Calculated properties

Within DFT-r2SCAN, PdTi₄S₈ [F-43m] is found to have a ⟨V_Bader⟩(Pd) of 19.6 Å^3, a ⟨V_Bader⟩(Ti) of 9.0 Å^3 and a ⟨V_Bader⟩(S) of 24.5 Å^3.

N on O's site in Na3AgO2 [Ibam] was studied in r²SCAN with HSE06 band edges, where its number of unpaired electrons per defect of charge 0 equals 1 and its number of unpaired electrons per defect of charge -1 equals 0.00.

Ba₂MgBr₆ [P2₁/c] was studied in DFT-HSE06, where its calculated bandgap equals 5.71 eV.

In₇AlSb₈ [F-43m] was studied in r²SCAN+rVV10 and r²SCAN, where its mean polar LO phonon energy equals 23 meV.

The point defect V_P in ZnGeAsP [Cc] was studied in r²SCAN with HSE06 band edges, where its donor level (1+/0) above Ev equals 0.53 eV, its donor level (1+/0) below Ec equals 1.08 eV, its acceptor level (0/1-) above Ev equals 0.81 eV, its acceptor level (0/1-) below Ec equals 0.80 eV, its transition level (1-/3-) above Ev equals 1.47 eV and its transition level (1-/3-) below Ec equals 0.13 eV.

Ca₄Y₃S₈ [C2/m] was studied in DFT-r2SCAN, where its second-order elastic constant C11 equals 162 GPa, its second-order elastic constant C12 equals 24.0 GPa, its second-order elastic constant C13 equals 23.6 GPa, its second-order elastic constant C22 equals 156 GPa, its second-order elastic constant C23 equals 24.5 GPa and its second-order elastic constant C33 equals 148 GPa.

Sr₂CuO₂Br₂ [I4/mmm] was studied in r²SCAN+D4, where its calculated min. direct gap equals 1.16 eV.

Within r²SCAN+U shifted to the HSE06 gap, BaMn(PO₄)₂ [C2/m] is found to have a long-wavelength index of refraction of 1.88, a high-frequency dielectric constant of 3.54, a refractive index n (λ = 589 nm) of 1.95, an optical anisotropy Δn in the long-wavelength limit of 0.044, a refractive-index anisotropy at 589 nm of 0.060 and an Abbe's number of 16.

The point defect Mn_Cu in Sr₂CuGaO₃S [P4/nmm] (growth conditions giving the lowest defect formation energy) was studied in r²SCAN with HSE06 band edges (remark: further charges may be stable), where its E_form (EF at midgap) equals 1.93 eV.

Within DFT-HSE06, Sc3GaSe3S3 [R3] (on the lattice of Sc3InSe3S3) is found to have a calculated minimum vertical band gap of 2.226 eV.

Within DFT-r2SCAN, BaPd₃Pt₂ [P6/mmm] is found to have a ⟨V_Bader⟩(Ba) of 23.4 Å^3, a ⟨V_Bader⟩(Pd) of 18.1 Å^3 and a ⟨V_Bader⟩(Pt) of 19.7 Å^3.

CsRbSn₂O₃ [R-3m] (-1.6% biaxial strain parallel to (10-10)) was studied in DFT (LDA), where its lowest ω_opt(Γ) (< 0 if imaginary) equals 34.96 cm^-1.

Pt₂S₂SeTe [P2₁/m] (under 0.5 GPa) was studied in rMS-RPBEl, where its calculated bandgap equals 0.00 eV.

Within DFT-r2SCAN, CaYAuGa [P4mm] is found to have a modulus of elasticity in shear of 32.0 GPa, a modulus of elasticity in tension of 81.4 GPa, a transverse contraction ratio of 0.27, a crystallographic density Dx of 6.98 g/cm3, a bulk modulus −V(∂P/∂V) of 59.6 GPa and a universal elastic anisotropy index of 0.34.

Pb₂NiF₆ [P-3m1] (at the lattice parameters of Ba₂NiF₆) was studied in DFT-PBEsol, where its magnetic moment per atom equals 0.22 μ_B/atom.

Within DFT-r2SCAN, Sr₃FeN₃ [P6₃/m] (at a temperature of 600 K) (remark: metallic, and in good metals electrons carry most of the heat; the lattice part leaves out scattering by electrons, so may be too high) is found to have a κph ∥ a of 1.9 W m-1 K-1, a κL,b of 1.9 W m-1 K-1 and a c-axis lattice thermal conductivity of 3.1 W m-1 K-1.

The (110) surface of PdSn [Pnma] (9.9 Å film) was studied in r²SCAN+SOC (remark: doubtful: it includes the strain energy of another functional's geometry), where its γ_surf equals 1.16 J/m^2.

VRu₂ [Immm] (-1.6% biaxial strain parallel to (100)) was studied in OFR2, where its DOS within ~0.2 eV of EF equals 1.351 states/eV per atom, its mean Fermi speed equals 3.397 10⁵ m/s, its energy relative to the unstrained structure equals 10.06 meV/atom and its average in-plane normal stress (+ tensile, − compressive) equals -7.369 GPa.

Ba₂V₅O₈(PO₄)₄ [Cm] was studied in r²SCAN+U shifted to the HSE06 gap, where its refractive index at 589 nm nearly normal to the bc plane equals 1.74, its refractive index at 589 nm for light polarized along b equals 1.92 and its refractive index at 589 nm at 8° to the c axis equals 2.18.

Within DFT-HSE06, YBi(BO3)2 [R-3] is found to have a calculated min. direct gap of 5.27 eV, a bandgap calculated with spin–orbit coupling (SOC) of 4.32 eV and a calculated lowest direct bandgap including spin-orbit interaction of 4.42 eV.

Rb₂Mg₂BiSb [P4mm] was studied in r²SCAN+rVV10, where its calculated lowest direct bandgap including spin-orbit interaction equals 0.92 eV.

Within DFT-HSE06, the CuNbO₃F(001) surface [P-1] (terminated by O over F, from the bulk band edges) is found to have a surface IP of 9.40 eV.

Within vdW-DF-cx, Ni2In-type MnPtGa (remark: in its own antiferromagnetic order) is found to have a magnetic moment per atom of 0.00 μ_B/atom. Experimentally, MnPtGa (P63/mmc) has a saturation moment per atom of 0.8767 μB (Ni2In type, powder, 4 K, VSM magnetometry).

HfMnSi [I4/mmm] was studied in DFT-r2SCAN, where its magnetic moment per atom equals 0.00 μ_B/atom.

Cs₃K₃CdCl₈ [R-3m] was studied in r²SCAN+rVV10, where its formation energy relative to the convex hull equals 56 meV/atom, its cohesive energy (E_coh) equals 3.24 eV atom⁻¹ and its crystallographic density Dx equals 2.80 g/cm3.

Within r²SCAN+rVV10 with HSE06 band edges, the point defect V_In in indium monoantimonide-I (growth conditions giving the lowest defect formation energy) (remark: further charges may be stable) is found to have an E_f(q = +1, EF = E_VBM) of 1.80 eV and an E_f(q = -3, EF = E_VBM) of 3.07 eV.

Within DFT-r2SCAN, Hf₂ZrS [Cmcm] is found to have a density of states at the Fermi level of 0.46 per eV per atom.

Fe₂Co₃Pt₂Ni [Pmm2] was studied in EAM (force field), where its bulk modulus B equals 225 GPa.

Within DFT-r2SCAN, ThSc₄Mg₃ [P4/mmm] is found to have a magnetic moment per atom of 0.03 μ_B/atom.

Within r²SCAN+rVV10, Ni₃Si(100) (Pm-3m) deposited on NbN(100) (Fm-3m) is found to have a W_sep of 3.42 J/m^2, a d_min (film–substrate) of 2.02 Å and a contact potential difference V_CPD of 2.05 eV.

Within DFT-r2SCAN, Eu₂RuH₆ [Fm-3m] is found to have a crystallographic density Dx of 6.57 g/cm3, a formation energy with respect to competing phases of -213 meV/atom and a cohesive energy (E_coh) of 3.43 eV atom⁻¹.

NiPt2Se4 [Fd-3m] was studied in DFT-r2SCAN, where its plasma energy ħω_p equals 1.44 eV, its √⟨v_F²⟩ equals 2.48 ×10⁵ m/s and its ρ0λ product equals 66.3 ×10⁻¹⁶ Ω m².